DFT results

## cubic Mn₃B₇O₁₃I boracite
r2SCAN+U results
atomic volume: 9.7 A^3/atom
expt.: Mn3B7O13I (Pca21): volume = 9.79 Å³/atom (diffraction)

## CsMgPO₄ (caesium magnesium phosphate) (space group P2₁/c, no. 14)
r2SCAN results
atomic volume: 17.1 A^3/atom
expt.: volume = 16.86 Å³/atom (200 K, diffraction)

## Fe₂Pt₂PdNi₂ (space group C2/m, no. 12)
r2SCAN results
atomic volume: 13.2 A^3/atom

## ordered W₀.₅Mo₀.₅PAs (space group Cm, no. 8), (010) plane strained biaxially by +0.75%
PBEsol results
atomic volume: 15.7 A^3/atom